Calculated properties

Mn2Te2S (space group R-3m, no. 166) | r2SCAN+rVV10 | theoretical band gap: 0.00 eV
Al2HfO5 glass, F interstitial defect (F_i), mean over sites | HSE (remark: this method missed its lab check; a learned potential made the glass) | vertical CTL (0 → -1) vs. VBM: 3.08 eV | vertical trap depth below the conduction band edge for q = 0 → -1: 2.69 eV
NiSi64 (space group R-3m), interstitial N | a hydrogen-like model (on r2SCAN's band mass) (remark: a hydrogen-like estimate) | acceptor transition level relative to the valence band maximum: 0.04 eV | depth of the defect's deepest level from the nearer band edge: 0.04 eV
CaFeTeO6 (space group P-31c, no. 163) | r2SCAN+U shifted to the HSE06 gap | ordinary index no at 589 nm (E ⊥ c): 2.04 | refractive index along the c axis at 589 nm: 2.03
AgGeIrO6 (space group C2/c, no. 15) | r²SCAN | silver 4d occupation number per atom: 9.4 | silver 4d band centre (filled states only, Fermi level at zero): -2.96 eV | germanium 4s occupation number per atom: 0.6 | germanium 4s band centre (filled states only, Fermi level at zero): -8.01 eV | germanium 4p occupation number per atom: 0.9 | germanium 4p band centre (filled states only, Fermi level at zero): -5.58 eV
InGaSTe (space group Ima2, no. 46) | r²SCAN | directional harmonic mean hole mass ⟨1/mh*⟩⁻¹: 0.265 m0
stannite copper zinc germanium selenide (space group I-42m, no. 121) | r²SCAN | lowest optical-branch frequency at the BZ center (negative for an imaginary mode): 62.80 1/cm
HfWS2Te2 (space group P3m1, no. 156) | optPBE-vdW | electronic density of states near the Fermi level (within about 0.2 eV): 0.283 states/eV per atom
Cu2ZnSiSeS3 (space group Cm, no. 8) | r2SCAN + SOC | Seebeck coefficient at zero doping and 900 K with 1/τ(E) ∝ DOS(E): -781 uV/K
paratellurite (tellurium dioxide) | HSE | theoretical Eg^dir: 4.21 eV | theoretical energy gap including spin-orbit interaction: 4.06 eV | density: 5.75 g/cm³ | energy relative to competing phases: 17 meV per atom; vs expt.: smallest direct gap 3.79 eV (alpha-TeO2 (paratellurite), powder, diffuse reflectance spectroscopy), optical gap 3.5 eV, density 5.99 g/cm³ (tetragonal, 298 K, X-ray density)
2H-AgAlO2 (10-10) covered by fcc Pt (110) | r2SCAN+rVV10 | minimum atom–atom distance between film and substrate: 2.11 Å | dipole-induced potential shift at the interface: 0.575 eV
Li2CdSiS4 (space group I-4) | r²SCAN | NN Si–S separation: 2.13 Å | NN Li–S separation: 2.40 Å | NN Cd–S separation: 2.53 Å
YV2Co2 (space group I4/mmm, no. 139) | r²SCAN | reflectance trough wavelength: 390 nm | minimum reflectance of the dip: 53 %
CaLaBi (space group I4/mmm, no. 139) | r2SCAN+rVV10 | NN Ca–Bi separation: 3.33 Å | NN La–Bi separation: 3.34 Å
Y3Mg3Pt2Ag (space group P-62m, no. 189) | r²SCAN | bandwidth of hyperbolic dispersion: 0.00 eV | average imaginary part of the interband relative permittivity (800–2500 nm): 41
Hf-Y-La-O glass (cation ratio Hf:Y:La = 60:32:8) | r2SCAN+rVV10 (remark: a learned potential made the glass) | density: 7.995 g/cm³ | tensile modulus: 136.032 GPa | average cation coordination: 6.573 | mean bond length: 2.215 Å | per-atom formation energy: -3.792 eV per atom